1. NbV2C2 (space group R-3m): DFT (r2SCAN) unscreened free-electron (Drude) plasma energy 4.76 eV, minimum unscreened plasma energy over polarizations 4.70 eV, lowest-energy plasmon 23.21 eV, solar absorptance at zero transmittance 42 %, VLT (10 nm film) 21 %, width of the hyperbolic region 0.00 eV
2. PdTi6Sb2 (space group P-62m): DFT (r2SCAN) average Bader volume of Ti 12.9 Å³, average Bader volume of Pd 25.9 Å³, average Bader volume of Sb 29.4 Å³
3. SiC (silicon carbide) (space group Cmmm): r2SCAN+D3(BJ) lowest zone-center optical phonon frequency (negative if imaginary) 254.5 1/cm
4. SnGaYLa (space group Amm2): DFT (r2SCAN) magnetic transition temperature (MFA) 115 K, paramagnetic Curie–Weiss temperature 104 K, spin-wave bandwidth 223 meV
5. ZrB (space group Pnma), on the lattice of TiB: PET-MAD-S 1.6 (machine-learned potential) bulk modulus B 333 GPa
6. Mn5Fe (space group Cmmm), (011) surface: DFT (r2SCAN) surface energy per unit area 2.10 J/m2
7. Mn3La2SrO9 (space group P-3c1): r2SCAN+U partial DOS of Sr 4d states at EF per eV and Sr atom 0.002, partial DOS of La 5d states at EF per eV and La atom 0.003, partial DOS of La 4f states at EF per eV and La atom 0.001, partial DOS of Mn 3d states at EF per eV and Mn atom 0.19, partial DOS of O 2p states at EF per eV and O atom 0.046
8. Al2VO4(OH)3 (space group C2/m): DFT (r2SCAN) cell volume per atom 10.6 Å³/atom
9. a-Ta0.93W0.07O2.54: r2SCAN+rVV10 (remark: a learned potential made the glass) volumetric mass density 7.264 g/cc, modulus of elasticity in tension 86.080 GPa, average number of nearest neighbors per cation 5.536, mean bond length ⟨d⟩ 1.940 angstrom, ΔEf -2.959 eV atom⁻¹
10. inverse Heusler CoFe2Si (space group F-43m), j: 0.5, double counting: fixed, bands: r2scan, kelvin: 600: r2SCAN+DMFT at 600 K with J = 0.5 eV and a fixed double counting, paramagnetic DMFT bandgap Eg in the PM phase 0.0 eV, largest long-lived local moment along one axis in paramagnetic DMFT 1.40 Bohr magnetons, maximum instantaneous local moment along a single axis (DMFT) 2.05 Bohr magnetons
11. AlRu2Sc8 (space group Imm2): DFT (r2SCAN) ε2^inter(3 eV) 15, ε2^inter(5 eV) 6.5
12. sinkankasite MnAl(HPO4)2(OH)·6H2O: r2SCAN+U+rVV10 effective density of states in the valence band at 300 K 9.8e+20 cm⁻³, energy separation to the next valence band of the same spin 0.00 eV, splitting between the highest spin-up and highest spin-down valence states 1.45 eV
13. SC16 gallium(III) arsenide (space group Pa-3), +2.4% biaxial strain in the (001) plane: DFT (r2SCAN) cell volume per atom 21.8 Å³/atom [experiment: unstrained GaAs (F-43m): volume 22.59 Å³/atom (diffraction)]
14. Mg6Cu16Si7-type Ni16Zr6Ge7: DFT (r2SCAN) enthalpy of formation -0.60 eV atom⁻¹
15. Co2NbY2 (space group Immm): DFT (r2SCAN) Fermi-level density of states 0.75 per eV per atom
16. rhombohedral antimony(III) telluride (space group R-3m), niobium substituting for antimony, 1 in 14: optB86b-vdW net μ_spin per cell 1.999 Bohr magnetons, maximum local spin moment 1.167 Bohr magnetons
17. Zr2S3 (space group C2/m): DFT (r2SCAN) width of the hyperbolic region 0.11 eV, absorptive part ε2 of the interband dielectric function averaged from 800 to 2500 nm 14
18. Rb2MoO6Se (space group Pnma), at 300 K: DFT (r2SCAN) lattice contribution to the thermal conductivity along b within one grain of size 100 nm 0.60 W m-1 K-1, c-axis κph within one 100 nm crystallite 0.47 W m-1 K-1
19. Ti4CaO8 (space group P-1): r2SCAN+U electron effective mass for density of states calculations 3.1 m_e, effective density of states at the conduction band edge at 300 K 1.3e+20 cm⁻³, energy separation to the next conduction band of the same spin 0.11 eV, effective mass of a hole (m*h) 9.4 m_e, effective hole mass for density of states calculations 18 m_e, effective density of states in the valence band at 300 K 1.9e+21 cm⁻³
20. AuCuTi2 (space group Pmma): DFT (r2SCAN) Ti–Au nearest-neighbor distance 2.67 angstrom, Ti–Cu nearest-neighbor distance 2.67 angstrom
21. NiRuPt2 (space group Pmmm): DFT (r2SCAN) first-neighbor distance r(Pt–Pt) 2.65 angstrom, Ni–Ru nearest-neighbor distance 2.68 angstrom
22. Al4CuLa3 (space group Pmmn): DFT (r2SCAN) reflectance (λ = 450 nm) 57 %, reflectance (λ = 550 nm) 59 %, reflectance (λ = 633 nm) 57 %, reflectance (λ = 650 nm) 58 %
23. PdRb2F6 (space group Fm-3m): DFT (r2SCAN) band-gap shift per unit pressure -26.5 meV/GPa, calculated band gap volume deformation potential 0.53 eV, calculated direct band gap deformation potential ∂Eg,dir/∂ln V 0.53 eV, bulk modulus (K) 20.0 GPa
24. rhombohedral BTO, interstitial nickel: DD-RSH-CAM (remark: further charges may be stable) E(0/+1) - E_VBM 3.62 eV, E_CBM - E(0/+1) 1.60 eV